DFT results

orthorhombic GeS(001)/SiO2(001) [P41212] stack by r²SCAN+rVV10 => minimum distance across the interface d_min 1.86 Å, interface dipole (ID) -2.05 eV
orthorhombic RuI2Br in Amm2, no. 38 by r²SCAN+rVV10 => wavelength at the reflectance minimum 640 nm, reflectivity at the bottom of the spectral dip 29 %
triclinic BiTeOF7 in P-1, no. 2 by HSE06 => theoretical minimum direct band gap 5.55 eV, crystallographic density Dx 4.34 g/cm³
monoclinic Sn3Ge4SeTe6 in C2/m, no. 12 by r²SCAN => formation energy per atom -0.11 eV atom⁻¹
orthorhombic As2SO6 in P21212, no. 18, negative charge carriers (e⁻) by r²SCAN with spin–orbit coupling => maximum S²σ/τ at 600 K 25 ×10¹⁰ W/(m K² s), maximum S²σ/τ at 900 K 30 ×10¹⁰ W/(m K² s)
orthorhombic Y5Sb4Te in Immm, no. 71 by r²SCAN+rVV10 => density of states at the Fermi energy 0.21 per eV per atom
TlAt in Fm-3m, (001) surface, 14.0 Å film by PBEsol+SOC => surface electron affinity (EA) 3.60 eV
cubic Co2FeGa(111)/trigonal BaMg2As2(0001) stack by r²SCAN+rVV10 (remark: this method failed a lab check: work of separation) => work of separation 2.23 J m⁻²
1T-TiSe2 by r²SCAN with spin–orbit coupling (remark: The undoped crystal's own electrons and holes change the coefficient by 10 μV/K or more up to 10²⁰ per cm³ at 300 K, up to 10²¹ at 600 K and up to 10²¹ at 900 K, and the second set's often at heavier doping and lower temperature too. Those values, of which some even have their sign reversed, hang on the overlap, and on giving electrons and holes the same relaxation time. r2SCAN can close a real gap. HSE06 gives these bands no gap) => undoped Seebeck coefficient α at room temperature (scattering rate ∝ DOS) 24 μV K⁻¹, undoped Seebeck coefficient α at 600 K (scattering rate ∝ DOS) 49 μV K⁻¹, undoped Seebeck coefficient α at 900 K (scattering rate ∝ DOS) 55 μV K⁻¹
Sc8Ru2In in Imm2 by r²SCAN => density of states at the Fermi energy 0.71 per eV per atom
FeB-type LaSi (010) surface in Pnma, no. 62 by r²SCAN => WF 2.84 eV
monoclinic C8H32B6CrO2 in P21/c, no. 14, at 4.5 GPa by optB88-vdW (remark: not the ground state; doubtful: the run may have ended in a false, metastable or unconverged electronic or spin state) => net spin moment 0.04 μB/atom
triclinic C13H11ClF2N2O3 in P-1, no. 2 by r²SCAN+rVV10 shifted to the HSE06 gap => direct absorption onset at α = 1 μm⁻¹ 3.58 eV, theoretical absorption threshold measured from the band-gap energy 0.01 eV, direct absorption onset at α = 10 μm⁻¹ 3.58 eV, 589 nm absorption coefficient due to k-conserving transitions 0.00 per μm, ideal solar cell efficiency η (thickness L = 0.5 μm, direct absorption) 1.0 %
rhombohedral Cu2Mn3TiS8 in R-3m, no. 166 by r²SCAN => Cu 3d partial density of states at the Fermi level per eV per Cu atom 0.19, Mn 3d partial density of states at the Fermi level per eV per Mn atom 0.45, Ti 3d partial density of states at the Fermi level per eV per Ti atom 0.81, S 3p partial density of states at the Fermi level per eV per S atom 0.33
monoclinic Pb3Zn2S2Te3 in Cm, no. 8 by HSE06 => theoretical minimum direct energy gap 1.163 eV
monoclinic RbV5S8 in Cm, no. 8, at 600 K by r²SCAN => frequency below which phonons contribute 50% of κL 54 1/cm, frequency below which phonons contribute 90% of κL 149 1/cm
trigonal Lu3SbTe2 in P-3m1, no. 164, start: r²SCAN by G0W0@r²SCAN => excited-electron lifetime at 2 eV from one-shot GW 4.8 fs, mean free path for inelastic scattering of 2 eV electrons at the G0W0 level 1.7 nm, G0W0 hole lifetime at 2 eV 14.8 fs, inelastic scattering length of holes at 2 eV in the G0W0 approximation 4.8 nm, mean free path for inelastic scattering of 5 eV electrons at the G0W0 level 0.5 nm
orthorhombic SrYAgSe2S in Cmcm, no. 63, at 600 K by r²SCAN => wavenumber below which modes carry 50% of the heat in a polycrystal with 100 nm grains 47 1/cm, wavenumber below which modes carry 90% of the heat in a polycrystal with 100 nm grains 143 1/cm
TiNiSi4 in C2/m by AM05 => mean atomic volume 14.4 Å3/atom
CaIn2O4 in Fd-3m by r²SCAN => energy above the ground-state hull 16 meV/atom, cohesive energy (E_coh) 4.85 eV atom⁻¹, crystallographic density Dx 5.55 g/cm³
tetragonal B4P2NSb in P-4m2, no. 115 by HSE06 => lowest optical phonon frequency at Γ (imaginary shown as negative) -209.9 1/cm
tetragonal NaBa4CuO4(CO3)2 in I-42m, no. 121, holes by r²SCAN with spin–orbit coupling => thermoelectric power (TEP) at 900 K with doping of 1e+18 per cubic centimetre 728 μV K⁻¹, thermoelectric power (TEP) at 900 K with doping of 1e+19 per cubic centimetre 533 μV K⁻¹, thermoelectric power (TEP) at 900 K with doping of 1e+20 per cubic centimetre 335 μV K⁻¹, thermoelectric power (TEP) at 900 K with doping of 1e+21 per cubic centimetre 145 μV K⁻¹
Ba4Ru3O10 in Cmce by HSE06 => theoretical minimum direct band gap 1.59 eV
SrAl2O4 in Pnma, on the lattice of CaAl2O4 by MGGAC => theoretical minimum direct energy gap 5.509 eV; vs experiment: unstrained SrAl2O4 (P21): optical gap = 6.5 eV (onset of fundamental absorption in VUV spectra)